First-principles data

Crystal  Space group  experiment  Functional  Cell volume per atom [Å3/atom]
rhombohedral CdAlBiS  R3m, no. 160  -  PET-OMAD-S (machine-learned potential)  28
cubic WCu$_{7}$  Fm-3m, no. 225  -  EAM (force field)  12
BiOF  Pnma  BiOF (P4/nmm): volume = 14.66 Å³/atom (diffraction)  r2SCAN+rVV10  14
monoclinic Ba$_{3}$AlN$_{3}$  C2/m, no. 12  -  HSE06  19
hexagonal WTaRu$_{6}$  P-6m2, no. 187  -  HSE06  14
orthorhombic strontium tetraborate  Pmn2$_{1}$, no. 31  volume = 8.37 Å³/atom (diffraction)  MS2  8
trigonal Fe$_{7}$GaAl$_{4}$  P-3m1, no. 164  -  r2SCAN  13
orthorhombic BaCaMgAs$_{2}$  Cmc2$_{1}$, no. 36  -  r2SCAN+rVV10  28
LaNbN2  P4/nmm  -  r2SCAN  16
Li3Mg13  Amm2  -  r2SCAN  22
LiYP4O12  C2/c  -  r2SCAN+rVV10  12
trigonal Au$_{2}$AgInSb  P3m1, no. 156  -  r2SCAN+SOC  22
monoclinic MnTa$_{2}$S$_{6}$  C2/m, no. 12  -  r2SCAN+rVV10  20
NiAs-type iron monoantimonide  -  -  r2SCAN  18
orthorhombic HfPd$_{8}$Al$_{2}$  Immm, no. 71  -  r2SCAN  15
Ra3AlO5  I4/mcm  -  r2SCAN  18